Computed values

| Crystal | Space group | Case | Theory | Remark | Result | experiment |
|---|---|---|---|---|---|---|
| Ti₄NbRu₅ | P4/mmm | - | r2SCAN | - | energy above hull 8 meV/atom; cohesive energy 6.39 eV/atom; states at Fermi level 0.35 per eV per atom; unenhanced Sommerfeld coefficient 8.3 mJ/(mol K²); density 8.94 g/cm³ | - |
| Sc₃MoC₄ | Immm | - | r2SCAN | - | energy above hull 80 meV/atom; cohesive energy 6.51 eV/atom; states at Fermi level 0.33 per eV per atom; unenhanced Sommerfeld coefficient 6.24 mJ/(mol K²); density 4.85 g/cm³ | - |
| anti-Ruddlesden–Popper Ca₄As₂O | - | - | r2SCAN | - | lowest optical phonon at the zone centre (negative if imaginary) 106.9 cm⁻¹; mean linear thermal expansion coefficient at 300 K 15.20 10⁻⁶/K; thermal expansion coefficient across the c axis at 300 K 9.201 10⁻⁶/K; thermal expansion coefficient along the c axis at 300 K 27.21 10⁻⁶/K; mean Grüneisen parameter at 300 K 1.700; heat capacity at constant pressure at 300 K 164.15 J/(mol K) | - |
| LiPu₂Cl₈ | C2/m | - | r²SCAN+rVV10 | - | energy above hull 26 meV/atom; cohesive energy 4.03 eV/atom; states at Fermi level 0.51 per eV per atom; unenhanced Sommerfeld coefficient 13.3 mJ/(mol K²); density 4.86 g/cm³; formation energy with spin-orbit coupling -2.256 eV/atom | - |
| BaPd | Cmcm | - | r2SCAN | - | vibrational entropy (50 K) 24.4 J/(mol K); vibrational entropy (100 K) 52.6 J/(mol K); vibrational entropy (200 K) 85.4 J/(mol K); vibrational entropy (298 K) 105.0 J/(mol K); vibrational entropy (600 K) 139.6 J/(mol K); vibrational entropy (1000 K) 165.2 J/(mol K) | - |
| NaTl₂CuF₈ | P1̄ | - | r²SCAN+U | - | energy above hull 72 meV/atom; states at Fermi level 0.11 per eV per atom; unenhanced Sommerfeld coefficient 3.1 mJ/(mol K²); density 6.49 g/cm³; formation energy with spin-orbit coupling -2.076 eV/atom | - |
| Ho₅Bi₃ | Pnma | - | r²SCAN+rVV10 | 4f levels left out | energy above hull 0.0 meV/atom; states at Fermi level 0.65 per eV per atom; unenhanced Sommerfeld coefficient 12.32 mJ/(mol K²); density 10.66 g/cm³; formation energy with spin-orbit coupling -0.831 eV/atom | - |
| Ti₅SnGa₂O₂ | Amm2 | - | PBEsol+DMFT | - | electronic heat capacity coefficient γ 16.23 mJ/(mol K²) | - |
| Nb₁₄RhPd | Cmmm | - | r2SCAN | - | energy above hull 28 meV/atom; cohesive energy 6.34 eV/atom; states at Fermi level 0.89 per eV per atom; unenhanced Sommerfeld coefficient 33.4 mJ/(mol K²); density 8.96 g/cm³ | - |
| V4C2PS | P-6m2 | (11-20) surface, 4.6 Å film | PBEsol+DMFT | - | electronic heat capacity coefficient γ 16.384 mJ/(mol K²) | - |
| LaCu₉Ag₂ | R3̄m | - | r2SCAN | - | energy above hull 30 meV/atom; cohesive energy 3.79 eV/atom; states at Fermi level 0.37 per eV per atom; unenhanced Sommerfeld coefficient 10.4 mJ/(mol K²); density 8.90 g/cm³ | - |
| Ga₂GeTe | I4̄2d | - | r²SCAN, harmonic, at constant volume | - | harmonic heat capacity at 298 K by r2SCAN 94.4 J/(mol K) | - |
| BaSr₇Cu₂Co₆O₂₄ | Amm2 | - | r²SCAN+U | - | energy above hull 98 meV/atom; states at Fermi level 0.35 per eV per atom; unenhanced Sommerfeld coefficient 33.2 mJ/(mol K²); density 5.89 g/cm³ | - |
| La₃Cu₂CoO₉ | P3̄m1 | - | r²SCAN+U | - | energy above hull 41 meV/atom; states at Fermi level 0.05 per eV per atom; unenhanced Sommerfeld coefficient 2.0 mJ/(mol K²); density 7.29 g/cm³ | - |
| Ba₃Ni₂Sb₄ | C2/m | - | r²SCAN+rVV10 | - | energy above hull 114 meV/atom; cohesive energy 3.85 eV/atom; states at Fermi level 0.50 per eV per atom; unenhanced Sommerfeld coefficient 10.71 mJ/(mol K²); density 5.93 g/cm³; formation energy with spin-orbit coupling -0.775 eV/atom | - |
| Ti₂Nb₂CN₃ | P4mm | (1 1 0)-oriented surface, 4.3 Å thick | PBEsol+DMFT | - | electronic heat capacity coefficient γ 15.904 mJ/(mol K²) | - |
| Sc₄Mg₅Co₂ | P2/m | - | r2SCAN | - | energy above hull 88 meV/atom; cohesive energy 3.19 eV/atom; states at Fermi level 0.71 per eV per atom; unenhanced Sommerfeld coefficient 18.4 mJ/(mol K²); density 2.99 g/cm³ | - |
| purple plague (AuAl2) | Fm-3m | - | r2SCAN | - | volume at 300 K 18.29 Å³/atom; density at 300 K 7.59 g/cm³; static bulk modulus 118 GPa; bulk modulus at 0 K 116 GPa; bulk modulus at 300 K 113 GPa; heat capacity at constant pressure at 300 K 70.2 J/(mol K) | volume = 18.00 Å³/atom (diffraction), density = 7.5 g/cm³ (C1) |
| Ba₃Fe₂TeO₉ | P6₃mc | - | r²SCAN+U | - | vibrational entropy (50 K) 28 J/(mol K); vibrational entropy (100 K) 100 J/(mol K); vibrational entropy (200 K) 240 J/(mol K); vibrational entropy (298 K) 351 J/(mol K); vibrational entropy (600 K) 584 J/(mol K); vibrational entropy (1000 K) 768 J/(mol K) | - |
| HfNbS₂Te₂ | Cm | - | PBEsol+DMFT | - | electronic heat capacity coefficient γ 7.500 mJ/(mol K²) | - |
| TaNi₂As₂ | P3̄m1 | - | PBEsol+DMFT | - | electronic heat capacity coefficient γ 6.115 mJ/(mol K²) | - |
| ThMoSi₂ | Pnma | - | r²SCAN, harmonic | - | ratio of the lowest phonon gap's upper edge to its lower (1 if there is no gap) by r2SCAN 1.21; zero-point energy by r2SCAN 41.4 meV per atom; vibrational entropy at 298 K by r2SCAN 114.8 J/(mol K) | - |
| Ti₁₀AuSb₅ | I422 | - | r2SCAN | - | energy above hull 0.0 meV/atom; cohesive energy 4.50 eV/atom; states at Fermi level 0.64 per eV per atom; unenhanced Sommerfeld coefficient 24.3 mJ/(mol K²); density 7.28 g/cm³; formation energy with spin-orbit coupling -0.573 eV/atom | - |
| Ni₃In₇ co-doped with Cu (1 of 6 Ni sites) and Ga (3 of 14 In sites) | - | - | r2SCAN | - | volume change on forming from the elements -10.0 %; heat of formation -0.171 eV/atom; energy above competing phases 0.030 eV/atom | - |